Calculated properties

| crystal | symmetry | experiment | theory | result |
|---|---|---|---|---|
| Ga3ZnCa2 | Cm | - | DFT (r2SCAN) | modulus of elasticity in shear 42 GPa; elastic modulus (E) 101 GPa |
| NaCl-type DyP | - | density = 7.107 g/cm³ (X-ray) | DFT (r2SCAN) | modulus of elasticity in shear 66.5 GPa; elastic modulus (E) 161 GPa; Poisson ratio 0.21; D_calc 7.07 g/cm3; bulk modulus B 92.4 GPa; universal anisotropy 0.44 |
| In3ZnPt2Ca2 | Cm | - | DFT (r2SCAN) | modulus of elasticity in shear 26.2 GPa; elastic modulus (E) 70.0 GPa; Poisson ratio 0.34; D_calc 8.39 g/cm3; bulk modulus B 68.9 GPa; universal anisotropy 2.1 |
| Tb2O3 | P-3m1 | Tb2O3 (C-type cubic bixbyite, Ia-3): bulk modulus = 148 GPa (powder, 300 K, high-pressure XRD); Tb2O3 (Ia-3): density = 7.87 g/cm³ | DFT (r2SCAN) | modulus of elasticity in shear 53.8 GPa; elastic modulus (E) 145 GPa; Poisson ratio 0.34; D_calc 8.85 g/cm3; bulk modulus B 149 GPa; universal anisotropy 4.5 |
| CoSr3ON2 | P4/mmm | - | DFT (r2SCAN) | modulus of elasticity in shear 47.1 GPa; elastic modulus (E) 118 GPa; Poisson ratio 0.25; D_calc 4.78 g/cm3; bulk modulus B 79.2 GPa; universal anisotropy 0.25 |
| La2Pd4Ga3Si | P-4m2 | - | DFT (r2SCAN) | modulus of elasticity in shear 23.6 GPa; elastic modulus (E) 66.1 GPa; Poisson ratio 0.40; D_calc 8.08 g/cm3; bulk modulus B 111 GPa; universal anisotropy 3.0 |
| CrAs | P6_3/mmc | - | DFT (r2SCAN) | modulus of elasticity in shear 68 GPa; elastic modulus (E) 166 GPa |
| TaCo3Ga2 | P-3m1 | - | DFT (PBEsol) | modulus of elasticity in shear 89 GPa; elastic modulus (E) 235 GPa |